Calculated properties

[Boltzmann equation in r2SCAN] GdYCu₂O₄ in P-3m1, temperature: 300 (remark: without scattering by spins): BTE-calculated mean phonon thermal conductivity κph at 300 K using the r²SCAN functional = 15.01 W/(m·K), smallest principal value of the lattice thermal conductivity tensor at 300 K calculated with the r²SCAN functional = 14.5 W/(m·K), κL anisotropy (max/min) at 300 K from the r²SCAN phonon BTE = 1.11
[DFT-r2SCAN] monoclinic HfO₂, Lu–Sc defect pair (Lu_Hf–Sc_Hf): pair binding energy ((Lu_Hf-Sc_Hf)[-2] formed from Lu_Hf[-1] + Sc_Hf[-1], > 0 is attractive) = -0.17 eV
[r2SCAN+rVV10] BaInCl₃ in P2₁/m: formation enthalpy = -2.16 eV per atom
[DFT-r2SCAN] Sr₂Ge in P6₃/mmc: per-atom electron population of the occupied Ge(4s) states = 1.7, barycentre of the filled part of the Ge 4s band referenced to the Fermi energy = -7.79 eV, per-atom electron population of the occupied Ge(4p) states = 4.4, barycentre of the filled part of the Ge 4p band referenced to the Fermi energy = -1.56 eV
[r2SCAN+rVV10] amorphous Zr50Bi37Ti13 oxide (remark: a learned potential made the glass; this method failed its lab check; its conductivities tend to be low): κ at 300 K in the Allen-Feldman model = 0.736 W/(m·K), thermal diffusivity (300 K) = 0.323 mm²/s
[DFT-r2SCAN] CuZrF₆ in P-1, at T = 300 K: κph = 2.2 W/(m·K), lattice thermal conductivity κl in the absence of isotopic disorder = 2.2 W/(m·K), polycrystalline lattice thermal conductivity (100 nm grain size) = 2.0 W/(m·K), thermal diffusivity due to phonons = 0.90 mm²/s, isochoric heat capacity Cv = 2.47 MJ/(m³ K), heat-capacity-weighted anharmonic phonon linewidth as a percentage of frequency = 6.5
[DFT-r2SCAN] Na₂TiV₂Se₆ in P-1: m*_DOS (electrons) = 3.5 m0, effective density of states in the conduction band at 300 K = 1.6e+20 cm⁻³, gap to the next-higher conduction band in the same spin channel = 0.00 eV, energy of the opposite-spin conduction band minimum above the CBM = 0.47 eV, effective mass of a hole (m*h) = 1.6 m0, density-of-states mass md* for holes = 2.0 m0
[DFT-r2SCAN] GeO₂ in Ama2: electron effective mass along the a axis = 0.49 m0, b-axis electron effective mass = 0.49 m0, me* along c = 0.53 m0
[r2SCAN+U] Cu₂V₃(P₅TeO₂₀)(PO₄) in P1: B/G = 1.82, longitudinal elastic wave velocity (vl) = 6.62 km/s, speed of sound (transverse waves) = 3.73 km/s, average sound velocity = 4.14 km/s, θ_Debye = 538 K, κ_min = 1.5 W/(m·K)
[r2SCAN with spin–orbit coupling] PbO₂ in C2/m (remark: The undoped crystal's own electrons and holes change the coefficient by 10 μV/K or more up to 10¹⁹ per cm³ at 300 K, up to 10²⁰ at 600 K and up to 10²¹ at 900 K, and the second set's often at heavier doping and lower temperature too. Those values, of which some even have their sign reversed, hang on the gap, and on giving electrons and holes the same relaxation time. r2SCAN usually makes a gap too narrow. HSE06 gives these bands a gap of 0.77 eV): undoped σ/τ along the least conducting axis at 300 K = 0.28 ×10¹⁸ per Ω m s, undoped σ/τ along the least conducting axis at 600 K = 1.9 ×10¹⁸ per Ω m s, undoped σ/τ along the least conducting axis at 900 K = 4.6 ×10¹⁸ per Ω m s
[r2SCAN+rVV10] Sr₃AsP₂ in P-62m: energy above the convex hull = 10 meV atom⁻¹, E_coh = 3.93 eV per atom, mass per unit volume = 3.82 g/cm3
[DFT-r2SCAN] Ti₂Nb₃Si₄ in P2₁/c: shortest Si–Si bond length = 2.38 Å, first-neighbor distance r(Nb–Si) = 2.51 Å, first-neighbor distance r(Ti–Si) = 2.65 Å
[r2SCAN+U] K5Co2O6 in C2/c: energy above the convex hull = 2 meV atom⁻¹, mass per unit volume = 2.85 g/cm3
[DFT-HSE06] Cr4PtGaS8 in F-43m (remark: doubtful: the run may have ended in a false, metastable or unconverged electronic or spin state): calculated bandgap energy = 0.00 eV
[r2SCAN+rVV10] Pd₂AuTe₆ in P-31m, -1.2% isotropic strain within the (0001) plane: total energy per atom referenced to zero strain = 2.891 meV atom⁻¹, mean biaxial stress (tension positive) = -1.507 GPa
[DFT-r2SCAN] YAuO₃ in Pbcm, neutral O vacancy defect (Vac_O): change in net magnetic moment per vacancy = 0.00 μ_B
[DFT-HSE06] fcc Rh, +2.4% uniaxial deformation along [111]: volume = 13.7 Å³ per atom [observed: unstrained Rh (Fm-3m): volume 13.75 Å³/atom (diffraction)]
[DFT-r2SCAN] MgRh2Si in P4/mmm: per-atom electron population of the occupied Rh(4d) states = 8.6, barycentre of the filled part of the Rh 4d band referenced to the Fermi energy = -3.24 eV, per-atom electron population of the occupied Si(3p) states = 2.7, barycentre of the filled part of the Si 3p band referenced to the Fermi energy = -5.21 eV
[PBEsol, with the gap widened to HSE06's] Zn2TeSe in P-4m2: high-frequency dielectric constant with the band gap corrected to the HSE06 value = 6.9, static permittivity εs (HSE06-corrected band gap) = 9.7
[r2SCAN+rVV10] C15H18F2O4 in P21: calculated bandgap energy = 4.67 eV
[DFT-r2SCAN] Ni₃IrGa₄ in I4/mmm: Ni-3d N(EF) per eV per Ni atom = 0.54, Ir-5d N(EF) per eV per Ir atom = 0.57, Ga-4s N(EF) per eV per Ga atom = 0.034, Ga-4p N(EF) per eV per Ga atom = 0.19
[r2SCAN with HSE06 band edges] TaVO5 in P21/c, interstitial Ta, in the growth that favours it most (remark: further charges may be stable): E_form at the VBM (q = +5) = -10.82 eV, E_form at the VBM (q = +4) = -8.16 eV
[DFT-r2SCAN] Ba₃MgGa₂ in P2₁/c: magnetization = 0.003 T, Fermi-level spin polarization = -40 %
[DFT-r2SCAN] MgCoNiGa in F-43m: N(EF) = 0.29 per eV per atom